Computed values

Zn11Yb [I41/amd, tetragonal] | r2SCAN | lightness (L*) 88 | a* coordinate in CIELAB color space -2 | yellowness (b*) -1 | CIELAB chroma C* 3
Pd5FeAs [P4/mmm, tetragonal] | r2SCAN + spin-orbit coupling | m_orb(Fe) for M ∥ a 0.050 Bohr magnetons
Sm2Rh3Zn [R-3m], (01-12) surface | r2SCAN | work function 3.5 eV
GaAs(110) grown on AgInO2(01-12) | r2SCAN+rVV10 | W_sep 0.84 J/m^2 | minimum distance across the interface d_min 1.90 Å | interfacial dipole energy 0.44 eV
Li2TbSbSe4 [P2/m] | r2SCAN shifted to the HSE06 gap (remark: 4f levels left out) | calculated E_onset − E_g 0.59 eV | E_onset (direct absorption, α = 10/μm) 2.70 eV | direct optical absorption coefficient α at λ = 589 nm 0.57 per μm | ideal PCE at 0.5 μm absorber thickness (direct transitions only) 13.0 %
spinel Cr2FeS4 [Fd-3m, cubic] | revPBE+D3 (remark: D3 may have made this false) | Fe spin magnetic moment m_s 2.91 Bohr magnetons | Cr spin magnetic moment m_s 2.58 Bohr magnetons [expt.: ordered moment 4.2 μB (powder, for Fe, neutron diffraction), ordered moment 2.9 μB (for Cr, at 4.2 K, by neutron diffraction, on a powder)]
GaHf2Ge [P21/m, monoclinic] | r2SCAN | DOS at the Fermi level 0.35 per eV per atom
SnCaAs2O8 [C2/m, monoclinic], lattice fixed to that of CaSnP2O8 | MACE-MPA-0 (machine-learned potential) | lowest Γ-point phonon frequency excluding acoustic modes (imaginary reported as negative) -60.47 cm-1
ordered SrPt2Sn1.5Si0.5 [P-4m2, tetragonal] | r2SCAN | resistivity–mean free path product along the worst axis 51.3 ×10⁻¹⁶ Ω m²
ScPTe [Pnma, orthorhombic] | r2SCAN | solar absorptance of an opaque sample 52 % | T_lum (film thickness 10 nm) 20 % | spectral width of the hyperbolic regime 0.00 eV | average imaginary part of the interband relative permittivity (800–2500 nm) 11
TiO2 [Fd-3m, cubic] | r2SCAN | average volume per atom 12 Å³/atom [expt.: TiO2 (P42/mnm): volume 10.40 Å³/atom (diffraction)]
ZrTe3 [P21/m, monoclinic] | HSE06+D3(BJ) | calculated VBM–CBM gap 0.0 eV [expt.: band gap 0 eV (monoclinic, a metal, no gap)]
V2La2C3 [C2/m, monoclinic] | GAM | formation energy from the elements 0.2 eV atom⁻¹
Cs6Fe2O5 [Cm] | r2SCAN+U+rVV10 | magnetic moment per atom 0.0 μB/atom
MoTiP2 [P-3m1, trigonal] | HISS | calculated VBM–CBM gap 0.0 eV
Zn3AgSr2 [Imm2, orthorhombic] | r2SCAN | lightness (L*) 85 | a* coordinate in CIELAB color space 0.00 | yellowness (b*) -2 | CIELAB chroma C* 2
O-terminated diamond(111) contacted by Pb | r2SCAN | specific interface energy γ_i -1.72 J/m^2
As4S3O [P1, triclinic], +1.5% (001) biaxial strain | PET-OMAD-S+D3(BJ) (machine-learned potential) | lowest Γ-point phonon frequency excluding acoustic modes (imaginary reported as negative) 33.94 cm-1
BaZnIn2Ge [Imm2] | HSE06 | lowest Γ-point phonon frequency excluding acoustic modes (imaginary reported as negative) -36.04 cm-1
Pd2Mg4La [Cmmm, orthorhombic] | r2SCAN | DOS at the Fermi level 0.50 per eV per atom
Au2Y2Te [P-6m2, hexagonal] | r2SCAN | density of electronic states g(E) within roughly 0.2 eV on either side of the Fermi level 0.870 states/eV per atom | polycrystalline shear modulus in the Voigt-Reuss-Hill approximation 14.23 GPa | isotropic Young's modulus in the Voigt–Reuss–Hill (VRH) scheme 40.04 GPa | c11 119.5 GPa | c12 86.95 GPa | c13 43.09 GPa
rutile-type MnF2 | HSE06+D3 (remark: D3 may have made this false) | Mn spin magnetic moment m_s 4.25 Bohr magnetons [expt.: ordered moment 5.12 μB (for Mn, neutron powder diffraction)]
MgHgSe2 [I-42d], +2% uniaxial strain along [001], other dimensions held | PBEsol | lowest Γ-point phonon frequency excluding acoustic modes (imaginary reported as negative) 29.89 cm-1
HoIBr2 [C2/m, monoclinic] | r2SCAN+rVV10 | average volume per atom 37 Å³/atom